{"compound": "Ag₂As₃", "space_group": "C2/m, #12", "method": "r2SCAN", "volume [Å³/atom]": 23.0}
{"compound": "C11H10ClNO2S", "space_group": "P-1", "method": "HSE06", "computed least direct gap [eV]": 4.66, "computed band gap with spin-orbit coupling [eV]": 4.65}
{"compound": "YRh3Cu2", "space_group": "P6/mmm", "method": "r2SCAN", "volume [Å³/atom]": 15.8}
{"compound": "MgHgSi2As4", "space_group": "I-4", "method": "r2SCAN", "volume [Å³/atom]": 23.7}
{"compound": "Mg₄AgAl", "space_group": "I422, #97", "method": "r2SCAN", "resistivity times mean free path, ρλ (along c) [10⁻¹⁶ Ω m²]": 13.94}
{"compound": "LuNi", "space_group": "Pnma, #62", "method": "MACE-MPA-0 (a learned potential that was trained on PBE), at its own relaxed structure and not DFT's", "formation energy [eV/atom]": -0.53, "measured": "formation enthalpy -95 kJ/mol, or -0.49 eV per atom (by high-temperature direct synthesis calorimetry)"}
{"compound": "MgV2(PO4)2", "space_group": "C2/c", "method": "r2SCAN+U", "electron mass (along b) [m_e]": 0.57, "electron mass (at 10° from [101]) [m_e]": 3.1, "electron mass (at 6° from [10−1]) [m_e]": 5.4}
{"compound": "Al₂S₃", "space_group": "I4₁md, #109", "method": "mBEEF", "volume [Å³/atom]": 24.2}
{"compound": "barite-type BaSeO₄", "system": "electron transport", "method": "r2SCAN with spin–orbit coupling", "highest power factor over relaxation time (300 K) [×10¹⁰ W/(m K² s)]": 3.0, "highest power factor over relaxation time (600 K) [×10¹⁰ W/(m K² s)]": 8.1, "highest power factor over relaxation time (900 K) [×10¹⁰ W/(m K² s)]": 14}
{"compound": "MgPdZn₃", "space_group": "P2₁/m, #11", "method": "r2SCAN", "interband ε2 (3 eV)": 12, "interband ε2 (5 eV)": 4.0}
{"compound": "Sr2Pd2Zn3", "space_group": "C2/m", "method": "r2SCAN", "formation energy [eV/atom]": -0.52}
{"compound": "BaIr2GaP", "space_group": "I4mm", "method": "r2SCAN", "shear modulus [GPa]": 52.5, "Young's modulus [GPa]": 129, "Poisson ratio": 0.23, "density [g/cm³]": 9.97, "hydrostatic bulk modulus [GPa]": 67.9, "universal anisotropy index": 1.5}